We ran r2SCAN on YFeC2 (Amm2) and found that its C44 is 120 GPa, its C55 is 70.6 GPa and its C66 is 77.4 GPa.
When In4Ta4MoSe10 (P-3m1, no. 164) is calculated with rev-vdW-DF2, the depth of the highest occupied state below the vacuum level in an isolated layer is 5.55 eV, the vacuum potential step across an isolated monolayer is 0.00 eV, the theoretical bulk-to-monolayer band-gap widening is 0.00 eV and the net magnetic moment per unit area of a freestanding monolayer is 0 μB per nm².
Experiment gives La2Ni9Al (alloy, P6/mmm) a shear modulus of 57.87 GPa (0 K, resonant ultrasound). Experiment gives LaNi4.5Al0.5 (alloy, P6/mmm) a Young's modulus of 151.2 GPa (0 K, resonant ultrasound). When La2Ni9Al (Cmmm, no. 65) is calculated with r2SCAN, the modulus of rigidity is 59 GPa and the Young modulus is 155 GPa.
When MgZn4S5 (P3m1, no. 156) is calculated with HSE06, the theoretical bandgap energy is 3.45 eV.